DFT results

Ag₂In₂GeSe₆ (Cc) (on the r2SCAN+rVV10 structure) was studied in r2SCAN+rVV10 with independent particles and HSE06's gap, where absorption reaches 1 per μm, where its computed optical gap equals 1.65 eV. When Ag2In2GeSe6 (Cc) is measured, the band gap is 1.62 eV (100 K, optical absorption edge).